Calculated properties

| Compound | Space group | System | Method | Result | lab value |
|---|---|---|---|---|---|
| Cs4Au6S5 | P31m | - | r²SCAN+rVV10 | isochoric molar heat capacity at 50 K 210 J/(mol K); isochoric molar heat capacity at 100 K 274 J/(mol K); isochoric molar heat capacity at 200 K 333 J/(mol K); isochoric molar heat capacity at 298 K 352 J/(mol K); isochoric molar heat capacity at 600 K 369 J/(mol K); isochoric molar heat capacity at 1000 K 372 J/(mol K) | - |
| Cu4In | Imma, No. 74 | - | r²SCAN | energy above hull (E_hull) 42 meV/atom; cohesive energy 3.58 eV/atom; DOS(E_F) 0.30 per eV per atom; Sommerfeld parameter γ from the bare DOS at E_F 3.55 mJ/(mol K²); crystal density 9.12 g/cm^3 | - |
| hexagonal osmium diboride (OsB2) | - | - | r²SCAN | energy above hull (E_hull) 13 meV/atom; cohesive energy 7.05 eV/atom; DOS(E_F) 0.31 per eV per atom; Sommerfeld parameter γ from the bare DOS at E_F 2.22 mJ/(mol K²); crystal density 12.98 g/cm^3; ΔE_f with SOC -0.205 eV/atom | OsB2 (Pmmn): Sommerfeld coefficient 1.95 mJ/(mol K²) (below 10 K, by heat capacity, on a single crystal); OsB2 (orthorhombic, Pmmn): density 12.83 g/cm³ (theoretical density) |
| AlW | Fd-3m, No. 227 | - | r²SCAN | lowest zone-centre optic mode frequency (negative when imaginary) 157.4 cm^-1; mean linear expansion coefficient α at room temperature 6.976 ppm/°C; overall Grueneisen parameter (T = 300 K) 1.818; C_P(T = 300 K) 45.60 J/(mol K); entropy (298.15 K) 54.88 J/(mol K) | - |
| Y2CuAuO4 | P-6m2 | - | r²SCAN | vibrational contribution to the entropy at 50 K 28.8 J/(mol K); vibrational contribution to the entropy at 100 K 72.8 J/(mol K); vibrational contribution to the entropy at 200 K 149.6 J/(mol K); vibrational contribution to the entropy at 298 K 209.6 J/(mol K); vibrational contribution to the entropy at 600 K 334.4 J/(mol K); vibrational contribution to the entropy at 1000 K 432.8 J/(mol K) | - |
| MnN2Zr4 | Cmcm, No. 63 | - | r²SCAN | energy above hull (E_hull) 61 meV/atom; cohesive energy 6.22 eV/atom; DOS(E_F) 0.43 per eV per atom; Sommerfeld parameter γ from the bare DOS at E_F 7.14 mJ/(mol K²); crystal density 6.85 g/cm^3 | - |
| KNa2CuO2 | I4mm | - | r²SCAN | vibrational contribution to the entropy at 50 K 19.8 J/(mol K); vibrational contribution to the entropy at 100 K 60.0 J/(mol K); vibrational contribution to the entropy at 200 K 129.0 J/(mol K); vibrational contribution to the entropy at 298 K 178.8 J/(mol K); vibrational contribution to the entropy at 600 K 276.0 J/(mol K); vibrational contribution to the entropy at 1000 K 350.4 J/(mol K) | - |
| WNi2 | Cmcm | - | PBEsol+DMFT | electronic specific heat coefficient C_el/T 6.432 mJ/(mol K²) | - |
| Co2In3Zr3 | P-62m, No. 189 | - | PBEsol+DMFT | electronic specific heat coefficient C_el/T 11.240 mJ/(mol K²) | - |
| half-Heusler FeSbTi | - | - | r²SCAN, harmonic, at constant volume | r²SCAN-calculated harmonic lattice heat capacity C_v at 298 K 69.6 J/(mol K) | - |
| AsPRh3 | I212121, No. 24 | under biaxial strain of +1.6% in the (100) plane | PBEsol+DMFT | electronic specific heat coefficient C_el/T 5.975 mJ/(mol K²) | - |
| FeMgO14P4V | P1, No. 1 | - | r²SCAN+U | vibrational contribution to the entropy at 50 K 17 J/(mol K); vibrational contribution to the entropy at 100 K 71 J/(mol K); vibrational contribution to the entropy at 200 K 200 J/(mol K); vibrational contribution to the entropy at 298 K 315 J/(mol K); vibrational contribution to the entropy at 600 K 592 J/(mol K); vibrational contribution to the entropy at 1000 K 834 J/(mol K) | - |